Computed values

compound; space group; system; functional; remark; result; observed
BiAuF6; P41212; -; DFT-r2SCAN; -; "conduction-band density-of-states effective mass 17 m0; N_c at 300 K 1.7e+21 cm⁻³; gap to the next-higher conduction band 0.00 eV; effective mass (holes) 0.87 m0; hole DOS mass m_dh 1.1 m0; effective density of states in the valence band at 300 K 2.9e+19 cm⁻³"; -
cubic Ac (100)/hexagonal CuScO₂ (112̄0) interface; -; -; r²SCAN+rVV10; -; "shortest nearest-neighbor distance across the interface 2.38 angstrom; interfacial dipole 0.14 eV"; -
Y2BiTe; Fd-3m; -; DFT-r2SCAN; -; "cell length a 12.49 angstrom; crystal density 7.005 g/cm^3; average nearest-neighbour interatomic distance 3.117 angstrom"; -
CuAgZn₂; I4̄m2; -; DFT-r2SCAN; -; "electric field gradient V_zz at Cu -1.80 ×10²¹ V/m²; asymmetry parameter of the electric field gradient at Cu 0.00; Cu quadrupolar coupling magnitude 9.57 MHz; highest Cu NQR frequency 4.78 MHz; electric field gradient V_zz at Ag -4.09 ×10²¹ V/m²; asymmetry parameter of the electric field gradient at Ag 0.00"; -
RaSr3F8; Pm-3m; -; DFT-HSE06; -; "calculated smallest valence-to-conduction band separation at the same k-point 8.54 eV; calculated band gap with SOC 7.89 eV; calculated spin-orbit-corrected direct band-gap energy 8.27 eV"; -
ordered HgGeAs₀.₅P₁.₅; C2; V_{P}, site 4c at 0.25 0.24 0.28, in the growth that favours it most; r²SCAN with HSE06 band edges; further charges may be stable; formation energy with the Fermi level at midgap 1.57 eV; -
Y₆NiRh; Pmc2₁; -; DFT-r2SCAN; -; "⟨q_Bader⟩(Y) 0.92 e; ⟨q_Bader⟩(Ni) -2.61 e; ⟨q_Bader⟩(Rh) -2.89 e"; -
Fe₄Co₅; I4/mmm; -; MACE-MPA-0 (machine-learned potential); -; lowest zone-centre optic mode frequency (negative when imaginary) 122.7 cm-1; -
EuCuGa₃(1 0 0); I4mm; 6.3 Å film; HISS; not the ground state; calculated bandgap energy 0.00 eV; -
FePt₅; Cmmm; -; DFT-r2SCAN; -; "crystal density 19.16 g/cm^3; decomposition energy ΔE_d (compound minus competing phases) -3 meV/atom; E_coh 5.73 eV/atom; total DOS at the Fermi energy 0.71 per eV per atom"; -
Ca2Mo3O8; P63mc; at 600 K; r²SCAN+U; -; "lattice thermal conductivity 3.4 W m-1 K-1; lattice contribution to thermal conductivity in the isotopically pure limit 3.4 W m-1 K-1; lattice thermal conductivity at a grain size of 100 nm 2.7 W m-1 K-1; phononic thermal diffusivity 1.2 mm²/s; ρc_v 2.80 MJ/(m³ K); anharmonic phonon linewidth as a percentage of phonon frequency (weighted by heat capacity) 3.6"; -
cubic SmRh (100)/rhombohedral LaAlO₃ (011̄2) interface; -; -; r²SCAN+rVV10; -; shortest nearest-neighbor distance across the interface 2.17 angstrom; -
ordered RuGa₀.₅Al₀.₅; Fm3̄m; -; r²SCAN+rVV10; -; bulk modulus K 231 GPa; -
Ge3SeTe2; Pmmn; -; PET-OMat-S (machine-learned potential); -; volume per atom 26.4 Å^3/atom; -
GdInO3; P63cm; -; DFT-r2SCAN; without LO-TO splitting; highest phonon wavenumber at q = 0 (without LO–TO splitting) 634 cm-1; highest zone-centre phonon = 607 cm⁻¹ (powder, Raman scattering)
Ag₂VO₂(AsO₄); P1̄; Vac_{V}, in the growth that favours it most; r²SCAN with HSE06 band edges; -; "formation energy (charge -1, Fermi level at VBM) 5.63 eV; formation energy (charge -3, Fermi level at VBM) 9.63 eV; formation energy (charge -4, Fermi level at VBM) 11.67 eV"; -
BaAgAl₂; R3̄m; -; r²SCAN-L; -; volume per atom 26.9 Å^3/atom; -
InSiS₃; P3̄1m; -; r²SCAN+rVV10; -; "crystal density 3.63 g/cm^3; decomposition energy ΔE_d (compound minus competing phases) -1 meV/atom; E_coh 4.07 eV/atom"; -
CsPO2H2; Pnma; -; DFT-PBEsol; -; calculated lowest direct band-gap energy E_dir 5.147 eV; -
Ba6ZrO8; Fm-3m; holes; HSE06+SOC; -; "largest ratio of power factor to scattering time at 300 K 26 ×10¹⁰ W/(m K² s); largest ratio of power factor to scattering time at 600 K 45 ×10¹⁰ W/(m K² s); largest ratio of power factor to scattering time at 900 K 52 ×10¹⁰ W/(m K² s)"; -
I4/mmm Pt2Si(100) on Fm-3m LaMg3(100); -; -; r²SCAN+rVV10; -; "W_sep 3.09 J m⁻²; shortest nearest-neighbor distance across the interface 2.57 angstrom; contact potential difference Φ(Pt₂Si) − Φ(LaMg₃) 1.96 eV"; -
Sc₇As₂Te₂; Imm2; -; r²SCAN+rVV10; -; calculated bandgap energy 0.00 eV; -
Zn2TiO4; P4322; F on O's site, site 8d at 0.02 0.26 0.25; r²SCAN with HSE06 band edges; further charges may be stable; "(+/0) charge transition level above the VBM 3.54 eV; (+/0) charge transition level below the CBM 0.62 eV"; -
Mn₅Sb(PO₄)₆; P1; -; r²SCAN+U; -; "elastic tensor component C11 201 GPa; elastic tensor component C12 113 GPa; elastic tensor component C13 97.5 GPa; elastic tensor component C22 200 GPa; elastic tensor component C23 94.3 GPa; elastic tensor component C33 190 GPa"; -
Mn3Te4; P-43m; -; DFT-r2SCAN; -; bulk modulus K 16 GPa; -
film of tetragonal Ag₂ZnSnS₄ (001) on orthorhombic AlInN₂ (010) [wurtzite (10-10)]; -; -; r²SCAN+rVV10 with HSE06 band edges; -; "valence band discontinuity ΔE_v (positive if higher in Ag₂ZnSnS₄) 0.477 eV; conduction band discontinuity ΔE_c (positive if higher in Ag₂ZnSnS₄) -0.713 eV"; -
hexagonal WC (112̄0)/orthorhombic MgNb₂O₆ (100) interface; -; -; r²SCAN+rVV10; -; "shortest nearest-neighbor distance across the interface 2.09 angstrom; interfacial dipole 2.38 eV"; -
Sr₂Au₂Sn; Immm; -; DFT-r2SCAN; -; "5d orbital population per Au atom (occupied states) 9.8; E_F-referenced center of mass of the occupied Au 5d partial DOS -4.72 eV; 5s orbital population per Sn atom (occupied states) 1.7; E_F-referenced center of mass of the occupied Sn 5s partial DOS -7.13 eV; 5p orbital population per Sn atom (occupied states) 3.7; E_F-referenced center of mass of the occupied Sn 5p partial DOS -2.05 eV"; -
PtSn₄; Ccce; -; DFT-r2SCAN; -; Fermi-level density of states g(E_F) in the presence of SOC 0.27 per eV per atom; -
Mg₃TeO₆; Pna2₁; -; DFT-r2SCAN; -; "crystal density 4.45 g/cm^3; decomposition energy ΔE_d (compound minus competing phases) 28 meV/atom; E_coh 4.75 eV/atom"; Mg3TeO6 (R-3): density = 4.45 g/cm³ (single crystal, X-ray density, X-ray diffraction)
Mn5Fe3; Cmmm; (001) surface; DFT-r2SCAN; -; specific surface energy 2.02 J m⁻²; -
K₃ReS₄; Cmc2₁; -; r²SCAN+rVV10; -; "first-neighbor distance r(Re–S) 2.22 angstrom; first-neighbor distance r(K–S) 3.10 angstrom"; -